| Compound | Symmetry | System | Theory | Remark | Net moment [μB/atom] | expt. |
|---|---|---|---|---|---|---|
| aluminum diboride | #166 | - | r2SCAN | - | 0.0 | - |
| discandium carbide | #194 | - | r2SCAN | - | 0.1 | - |
| Co2FeAl | Fm-3m | +0.8% biaxial strain in the (110) plane | HSE06 | - | 1.3 | unstrained Co2FeAl (Fm-3m): saturation moment per atom 1.35 μB (polycrystal, 4.2 K, SQUID magnetometry) |
| manganese disilicide | #64 | - | r2SCAN | - | 0.0 | - |
| O24 P6 Ti3 V2 W1 | #146 | - | r2SCAN+U | - | 0.1 | - |
| Fe2 Rb3 Se4 | #62 | - | r2SCAN+rVV10 | - | 0.0 | - |
| Mn2 Ni15 Sr2 | #166 | - | r2SCAN | - | 0.9 | - |
| Eu2 Np1 O6 Sr1 | #12 | - | r2SCAN | - | 0.0 | - |
| U3Ni2P4 | C2/m | - | r2SCAN | - | 0.7 | - |
| C1 Hf2 N1 | #123 | - | r2SCAN | - | 0.0 | - |
| Hf2Ta2O9 | Amm2 | - | r2SCAN | - | 0.0 | - |
| Ca1 Mn2 O4 | #57 | - | r2SCAN | in its own antiferromagnetic order | 0.0 | - |